Calculated properties

crystal & symmetry & case & functional & result & measured \\
\hline
tetragonal PuAsSe & P4/nmm, No. 129 & - & HSE06 & net magnetic moment 0.00 μB per atom & - \\
hcp Cd & P63/mmc & - & PET-OMAD-S (machine-learned potential) & volume 21.0 Å³ per atom & volume 21.59 Å³/atom (diffraction) \\
2H-SiGe & - & - & PBEsol & shear modulus (Hill average) 52.99 GPa; Young's modulus (Hill average) 130.4 GPa; energy relative to the P3m1 structure 10.37 meV/atom; Poisson's ratio (Hill average) 0.231; Vickers hardness (empirical estimate) 8.001 GPa & - \\
PbSn4Se5 & I4/mmm & +2.4% biaxial strain in the (001) plane, other dimensions held & r²SCAN & mean in-plane stress, positive in tension 2.936 GPa & - \\
CsCl-type cobalt aluminide & - & biaxially strained by -1.6% in the (001) plane & PBEsol & calculated band gap 0.00 eV & unstrained CoAl (Pm-3m): band gap 0 eV (metallic, no gap) \\
LiScSe2 & P3m1 & - & r2SCAN, of the electrons alone, at long wavelengths & birefringence 0.485; refractive index 2.494 & - \\
rhombohedral GdNiPtZn$_{3}$ & R3m, No. 160 & - & r2SCAN+rVV10 & net magnetic moment 0.00 μB per atom & - \\
Pb2MgF6 & I4/mmm & - & PBE0 & formation energy -2.82 eV per atom & - \\
monoclinic manganese(IV) oxyhydroxide & Cm, No. 8 & - & r2SCAN+rVV10 & density 3.59 g/cm³; energy above competing phases 35 meV/atom; cohesive energy 4.32 eV/atom & MnO(OH)2 (amorphous): density 2.58 g/cm³ \\
LiYPtSn & F-43m & - & r²SCAN & net magnetic moment 0.00 μB per atom & - \\
tetragonal CsNa$_{2}$BP$_{2}$ & I4/mmm, No. 139 & gap: HSE06, wavelength: 589, thickness: 500 & r2SCAN with independent particles and HSE06's gap, at 589 nm & refractive index at 589 nm, if that lies below the direct gap 2.45; birefringence at 589 nm, if that lies below the direct gap 0.991 & - \\
gallium(III) nitride & - & biaxially strained by -0.8% in the (11-20) plane & Stillinger-Weber (force field) & volume 11.4 Å³ per atom & unstrained GaN (P63mc): volume 11.52 Å³/atom (diffraction) \\
cubic cadmium(II) fluoride & - & [001] axis strained uniaxially by -1% & PET-MAD-S 1.6 (machine-learned potential) & volume 12.9 Å³ per atom & unstrained CdF2 (Fm-3m): volume 13.03 Å³/atom (diffraction) \\
rhombohedral NaLiTaNbO$_{6}$ & R3, No. 146 & biaxially strained by +1.2% in the (0001) plane & HSE06@PBE & calculated smallest direct gap 5.052 eV & - \\
monoclinic SnPb$_{2}$O$_{6}$ & C2/m, No. 12 & - & mBJ & mean electron effective mass 0.20 electron masses & - \\
cubic strontium chloride & - & biaxially strained by +1% in the (110) plane & PET-MAD-S 1.6 (machine-learned potential) & mean lattice thermal conductivity at 300 K 2.301 W/(m K); mean lattice thermal conductivity at 300 K with a single isotope of each element 2.313 W/(m K) & unstrained SrCl2 (Fm-3m): thermal conductivity 2.3 W/(m K) (300 K) \\
cubic caesium hexafluorosilicate & Fm-3m, No. 225 & - & r²SCAN & net magnetic moment 0.00 μB per atom & - \\
orthorhombic mercuric sulfate & Pmn2$_{1}$, No. 31 & - & r²SCAN & calculated band gap 1.99 eV & band gap 4.13 eV (298 K, UV-Vis-NIR transmittance) \\
orthorhombic Rb$_{2}$AgF$_{4}$ & Cmce, No. 64 & transition: Curie & PBE force theorem & Curie-Weiss temperature by the force theorem 36 K & - \\
gallium antimonide & - & - & PBEsol on HSE06 bands with spin–orbit coupling & electron mobility at 300 K (mean over directions) 34500 cm²/(V s); electron mobility at 300 K (in the strained plane, on average) 34500 cm²/(V s); electron mobility at 300 K (normal to the strained plane) 34500 cm²/(V s); hole mobility at 300 K (mean over directions) 932.4 cm²/(V s); hole mobility at 300 K (in the strained plane, on average) 932.4 cm²/(V s); hole mobility at 300 K (normal to the strained plane) 932.4 cm²/(V s) & electron mobility 0.5 m²/(V s) (zinc blende, 298 K), hole mobility 1000 cm²/(V s) (zincblende, 300 K, intrinsic) \\
half-Heusler ZrCoSb & - & keeping the ZrCoBi lattice & AM05 & largest spin moment on one atom 0.000 μB & - \\
tetragonal KRu$_{2}$P$_{2}$ & I4/mmm, No. 139 & - & r2SCAN+rVV10 & density 5.12 g/cm³; cohesive energy 4.99 eV/atom; states at Fermi level 0.43 per eV per atom & - \\
AlB2-type lutetium diboride & - & - & revPBE+D3(BJ) & volume 10.7 Å³ per atom & volume 11.26 Å³/atom (diffraction) \\
α-quartz silicon dioxide & P3$_{2}$21, No. 154 & - & G₀W₀@r2SCAN & least direct gap by G0W0 from r2SCAN 10.06 eV; excess of the least direct gap over the band gap by G0W0 from r2SCAN 0.31 eV & SiO2 (P42/mnm): optical gap 8.75 eV (single crystal, 290 K, optical absorption threshold) \\